Measured properties

## TiCo (cubic, Pm-3m, Z = 1)
Experimental results
unit cell volume: 26.84 Å³

## VO2 (R, P42/mnm, 6 atoms per cell)
Experimental results
unit cell volume: 59.21 Å³

## Sr2SnO4 (K2MgF4 type, I4/mmm, 14 atoms per cell)
Experimental results
unit cell volume: 204.2 Å³

## KNaZrSi3H4O11 (Pna21, Z = 4, diffraction)
Experimental results
unit cell volume: 1032 Å³

## Fe3Al2(SiO4)3 (almandine (garnet), Ia-3d, 160 atoms per cell)
Experimental results
unit cell volume: 1530 Å³

## TlAgSe2 (P-31m, 24 atoms per cell, diffraction)
Experimental results
unit cell volume: 672.2 Å³

## C9H5F3 (P-1, Z = 2, 183 K, diffraction)
Experimental results
unit cell volume: 355.2 Å³

## ZnSnSb2 (chalcopyrite, I-42d, Z = 4)
Experimental results
unit cell volume: 495.3 Å³

## K2MoCl6 (Fm-3m, Z = 4, diffraction)
Experimental results
unit cell volume: 955.7 Å³

## Br (Cmce, 8 atoms per cell, 80 K, diffraction)
Experimental results
unit cell volume: 258 Å³

## ZnIn2S4 (polytype IIa, P-3m1, Z = 2, 300 K)
Experimental results
unit cell volume: 316.8 Å³

## TaCu3Se4 (P-43m, 8 atoms per cell, powder)
Experimental results
unit cell volume: 181.7 Å³